DFT results

hybrid DFT (HSE06) gives InGaSe3 (P21/m) a calculated minimum direct band gap of 1.95 eV and a calculated Eg (with SOC) of 1.87 eV.
r²SCAN + SOC gives electrons in La2W2O9 (P-1) (remark: The electrons are so heavy that they may hop rather than move in bands, which the calculation assumes) a thermoelectric power at 600 K and a carrier density of 1e+18 cm⁻³ of -724 μV/K, a thermoelectric power at 600 K and a carrier density of 1e+19 cm⁻³ of -526 μV/K, a thermoelectric power at 600 K and a carrier density of 1e+20 cm⁻³ of -327 μV/K and a thermoelectric power at 600 K and a carrier density of 1e+21 cm⁻³ of -121 μV/K.
TPSS gives triclinic Li₂MgPbSe₃S (P1) a mean atomic volume of 26 Å^3/atom.
DFT (PBEsol) predicts that M-type LuTaO₄ (-1.5% uniaxial strain parallel to [001]) has a static k value of 20. When unstrained LuTaO4 (M'-type fergusonite, P2/a, P2/c) is measured, the static permittivity is 16.2 (ceramic, 300 K, infrared reflectivity fit).
DFT (r2SCAN) predicts that Al4CO4 (Cmc21) (at 300 K) has a lattice thermal conductivity of 48 W/(m K), a κL (isotopically pure) of 48 W/(m K), a κ_lat (grain size 100 nm) of 18 W/(m K), a phonon thermal diffusivity Dph of 23 mm²/s, an isochoric volumetric heat capacity of 2.12 MJ/(m³ K) and a heat-capacity-weighted anharmonic phonon linewidth as a percentage of frequency of 0.39.
DFT (r2SCAN) predicts that migration of the Na interstitial in tetragonal SnO (q=+1) (remark: this method missed its lab check) has a ΔEm for migration in the (0 0 1) plane of 0.56 eV.
DFT (r2SCAN) predicts that orthorhombic ThCo₂GeC (Cmcm) has an orbital-resolved DOS at EF for Th 6d (eV⁻¹ per Th atom) of 0.35, an orbital-resolved DOS at EF for Th 5f (eV⁻¹ per Th atom) of 0.27, an orbital-resolved DOS at EF for Co 3d (eV⁻¹ per Co atom) of 0.75, an orbital-resolved DOS at EF for Ge 4s (eV⁻¹ per Ge atom) of 0.031, an orbital-resolved DOS at EF for Ge 4p (eV⁻¹ per Ge atom) of 0.18 and an orbital-resolved DOS at EF for C 2p (eV⁻¹ per C atom) of 0.29.
DFT (r2SCAN) predicts that rhombohedral InHf₃F₁₅ (R3̄c) has a hull distance of 0.0 meV per atom, an atomization energy per atom of 5.64 eV/atom, a crystal density of 6.67 g/cm^3 and a formation energy E_f calculated with spin–orbit coupling (SOC) of -3.811 eV/atom.